Calculated properties

When BaAmO3 (space group Imma, no. 74) is calculated with r2SCAN shifted to the HSE06 gap, the calculated E_onset − Eg is 0.48 eV, the threshold energy for direct absorption of 10 per micrometer is 2.77 eV, the absorption coefficient at 589 nm from direct transitions is 0.00 per μm and the photovoltaic efficiency limit of a 0.5 μm film from direct optical transitions is 12.2 %. We ran r2SCAN+rVV10 on Rb2TcI2Cl4 (space group I4/mmm, no. 139) and found that its Tc–Cl nearest-neighbor distance is 2.36 Å, its Tc–I nearest-neighbor distance is 2.74 Å and its Rb–Cl nearest-neighbor distance is 3.67 Å. When AgRuF5 (space group C2/c) is calculated with HSE, the ε∞ is 2.81, the index of refraction is 1.68, the birefringence Δn is 0.118, the below-gap reflectance is 0.064 and the high-frequency polarizability α∞ is 10.1 Å³ per formula unit. When LaPt2Ga2 (space group P4/nmm, no. 129) is calculated with r²SCAN, the Drude plasma frequency is 4.45 eV, the root mean square (RMS) electron velocity on the Fermi surface is 4.70 ×10⁵ m/s, the electrical resistivity times electron MFP is 12.5 ×10⁻¹⁶ Ω m², the plasma frequency along the direction where it is lowest is 2.52 eV, the largest intraband plasma frequency is 5.15 eV and the product of resistivity and electron mean free path along the most favourable axis is 9.41 ×10⁻¹⁶ Ω m². We ran DFT-LDA on C18H4F4N4S4 (space group P-1, no. 2) (at 4.5 GPa) and found that its harmonic mean of the directional hole effective masses is 1.291 mₑ. We ran mBEEF on Eu2Cu2SiGe (space group P-6m2, no. 187) (lattice fixed to that of Ca2Cu2SiGe) (remark: doubtful: it relaxed to a cell whose proportions differ from the given one's by over 8%) and found that its near-Fermi-level density of states (DOS, window half-width ≈ 0.2 eV) is 1.702 states/eV per atom, its spin polarisation of the electronic states near the Fermi level is 76.99 % and its largest single-site spin moment (m_max) is 6.605 μ_B. When the (0001) surface of WMoSe4 (space group P-6m2) (ending in Se over W, from the bulk band edges) is calculated with r2SCAN+rVV10, the surface electron affinity χ is 4.06 eV. When Ti3Ni2Ga (space group P4/mmm, no. 123) is calculated with MACE-MPA-0 (machine-learned potential), the volume is 14.4 Å³ per atom. We ran r²SCAN on CaCu4As2 (space group R-3m, no. 166) and found that its volume is 15.8 Å³ per atom. As measured, KSb (P21/c) has a = 7.156, b = 6.917, c = 13.355 Å (diffraction, on the paper's own axes). We ran vdW-DF2 on KSb (space group P21/c, no. 14) and found that its a is 7.404 Å, its cell parameter along the b axis is 7.147 Å, its length of lattice vector c is 13.747 Å and its ∠(a, c) is 115.56 degrees. We ran PBEsol+DMFT on Hf2Co2Zn (space group Immm) and found that its maximum dynamically screened moment of a d shell in the paramagnetic state is 0.144 μ_B, its largest instantaneous d-electron local moment is 1.413 μ_B and its effective mass enhancement is 1.193. We ran r2SCAN shifted to the HSE06 gap + spin-orbit coupling on SrBi2F8 (space group C2/m, no. 12) and found that its refractive index extrapolated to infinite wavelength is 1.77, its ε∞ is 3.13, its refractive index at 589 nm is 1.80, its optical birefringence (λ → ∞) is 0.036, its birefringence (λ = 589 nm) is 0.034 and its Abbe value is 34. We ran r²SCAN on Sc2TiNi9 (space group P4/mmm, no. 123) and found that its Ni–Ni nearest-neighbor distance is 2.51 Å, its Ti–Ni nearest-neighbor distance is 2.51 Å and its Sc–Ni nearest-neighbor distance is 2.57 Å. We ran r²SCAN on Mg2BN2Br(110) (space group C2/c, no. 15) and found that its γ_surf is 0.67 J m⁻². We ran r²SCAN on BaBiO2Cl (space group Cmcm, no. 63) (at T = 300 K) and found that its median group velocity of heat-carrying phonons along the direction of highest thermal conductivity is 1.7 km s⁻¹ and its median heat-carrier lifetime in the most thermally conductive direction is 13 ps. We ran r2SCAN + spin-orbit coupling on BiAsSe3 (space group P21/m, no. 11) and found that its spin splitting ΔEVB is 0.00 meV, its linear spin-splitting coefficient for holes is 0.00 eV Å, its spin splitting ΔCB is 0.00 meV and its k-linear conduction-band spin-splitting coefficient is 0.00 eV Å. We ran r²SCAN on Ba4ZnN (space group I41/a, no. 88) and found that its saturation magnetic polarisation Js is 0.046 T and its P(EF) is 22 %. When Ni4Zn3In (space group R-3m, no. 166) is calculated with r²SCAN, the Drude plasma frequency is 5.93 eV, the root mean square (RMS) electron velocity on the Fermi surface is 5.43 ×10⁵ m/s, the electrical resistivity times electron MFP is 8.09 ×10⁻¹⁶ Ω m², the plasma frequency along the direction where it is lowest is 5.89 eV, the largest intraband plasma frequency is 5.95 eV and the product of resistivity and electron mean free path along the most favourable axis is 8.01 ×10⁻¹⁶ Ω m². When La2Au2Zn15 (space group R-3m, no. 166) is calculated with r²SCAN, the reflectivity (450 nm) is 65 %, the reflectivity (550 nm) is 66 %, the reflectivity (633 nm) is 64 % and the reflectivity (650 nm) is 64 %. We ran r²SCAN on AgWSbO6 (space group P-31c, no. 163) and found that its ν of the strongest IR band is 472 1/cm, its maximum IR mode intensity is 3301 km/mol, its IR intensity summed over all modes is 8406 km/mol and its ωLO,max is 688 1/cm. We ran r²SCAN on Ni6Au2NS (space group R-3m, no. 166) and found that its interband contribution to ε2 at 0.5 eV is 63, its interband contribution to ε2 at 0.75 eV is 49, its interband contribution to ε2 at 1 eV is 24, its interband contribution to ε2 at 1.25 eV is 21, its interband contribution to ε2 at 1.5 eV is 19 and its interband contribution to ε2 at 2 eV is 12. We ran r²SCAN on Ba(AsF6)F (space group P-1, no. 2) (at T = 300 K) and found that its 3rd-order/2nd-order force ratio in percent for thermal displacements with classical statistics is 15, its four-phonon scattering as a percentage of all scattering of heat-carrying phonons is 29 and its off-diagonal contribution to lattice thermal conductivity in percent is 30. We ran r2SCAN+rVV10 on Zn0.53In0.22Ga0.16Sn0.09O1.28 glass (remark: a learned potential made the glass) and found that its Cahill-Pohl minimum thermal conductivity at room temperature is 0.94 W/(m·K), its high-temperature k_min from the Cahill model is 1.1 W/(m·K), its longitudinal wave velocity is 5.09 km s⁻¹ and its transverse speed of sound is 2.55 km s⁻¹. When Y2Mg7 (space group Cmcm, no. 63) is calculated with r²SCAN, the average net Bader charge per Y atom is 1.17 e.